Computed values

PBEsol gives PtO (space group P42/m) an average volume per atom of 12 Å³ per atom. Experiment gives PtO (P42/mmc) a volume of 12.34 Å³/atom (diffraction).

r²SCAN+U gives rhombohedral NaMn3(CO3)4 (space group R32, rhombohedral) a 3d orbital population per Mn atom (occupied states) of 5.1, an E_F-referenced center of mass of the occupied Mn 3d partial DOS of -2.91 eV, a 2p orbital population per C atom (occupied states) of 1.4, an E_F-referenced center of mass of the occupied C 2p partial DOS of -7.37 eV, a 2p orbital population per O atom (occupied states) of 4.8 and an E_F-referenced center of mass of the occupied O 2p partial DOS of -4.58 eV.

r2SCAN predicts that monoclinic Fe3Pt6Cu (space group P21/m, monoclinic) has a d_NN(Fe–Pt) of 2.61 angstrom, a minimum Pt–Pt interatomic distance of 2.69 angstrom and a minimum Cu–Cu interatomic distance of 2.71 angstrom.

GFN1-xTB (tight binding) predicts that hexagonal diamond Sn has a wavenumber of the lowest-lying optical phonon at the Brillouin zone centre (negative if imaginary) of 22.50 cm-1.